When MgZrPt4Ga2 (Amm2) (+3% biaxial strain in the (001) plane) is calculated with r2SCAN, the mean atomic volume is 16.8 Å3/atom. When Y₂Ag₇ (Cmcm) is calculated with r2SCAN, the mean atomic volume is 20.0 Å3/atom. When CaIn₃ (Pm3̄m) is calculated with MS1, the mean atomic volume is 25.9 Å3/atom. When SrAl₄O₇ (C2/c) (uniaxial strain ∥ [010]: +2%) is calculated with SevenNet-0 (machine-learned potential), the mean atomic volume is 13.6 Å3/atom. Experimentally, unstrained SrAl4O7 (C2/c) has a volume of 13.03 Å³/atom (diffraction).